Computed values

Ag2GeSeS2 [Cmc21] by r2SCAN meta-GGA → switching barrier upper bound 130 meV/atom, polar well depth upper bound 130 meV/atom, non-polar reference's energy above the crystal 130 meV/atom
SnGeSeTe [R3m], +1% biaxial strain in the (10-10) plane by r2SCAN meta-GGA → volume 28.5 Å³ per atom
cubic Ga$_{4}$Sb$_{3}$As [P$\bar{4}$3m], (100)-oriented surface, terminated by a half layer of Sb over 2 Ga by r2SCAN+rVV10 → outer atoms move out from slab middle (Sb) 0.10 Å
tetragonal cadmium indium sulfide [I$\bar{4}$2m] by r2SCAN+SOC → volume 26.0 Å³ per atom; vs lab value: CdIn2S4 (Fd-3m): volume = 22.48 Å³/atom (diffraction)
Co(BC4N4)2·2H2O [C2] by HSE06 hybrid DFT → calculated band gap 4.55 eV
rhombohedral YPtAl$_{4}$Ge$_{2}$ [R$\bar{3}$m] by r2SCAN meta-GGA → volume 19.5 Å³ per atom
orthorhombic AgCrGeS$_{3}$ [Cmcm] by r2SCAN meta-GGA → electrons per atom (filled shells, Ag 4d) 9.8, band centre from the valence band top (filled shells, Ag 4d) -3.99 eV, electrons per atom (filled shells, Cr 3d) 4.7, band centre from the valence band top (filled shells, Cr 3d) -2.37 eV, electrons per atom (filled shells, Ge 4s) 1.7, band centre from the valence band top (filled shells, Ge 4s) -7.44 eV
monoclinic C$_{17}$H$_{15}$BrOS [P2$_{1}$] by r2SCAN+rVV10 → electron mass (at 3° from a) 5.2 m_e, electron mass (along b) 33 m_e, electron mass (at 3° from the normal to the ab plane) 35 m_e
cubic LiScPt$_{2}$ [Fm$\bar{3}$m] by r2SCAN meta-GGA → volume 15.5 Å³ per atom
trigonal In$_{4}$N$_{3}$P [P3m1] by GFN1-xTB (tight binding) → volume 19.6 Å³ per atom
orthorhombic EuGe [Cmcm] by r2SCAN meta-GGA → electrons per atom (filled shells, Ge 4p) 2.8, band centre from the Fermi level (filled shells, Ge 4p) -2.27 eV
barium monoxide, (10$\bar{1}$0)-cut slab, approximately 8 Å thick by rev-vdW-DF2 → calculated smallest direct gap 1.466 eV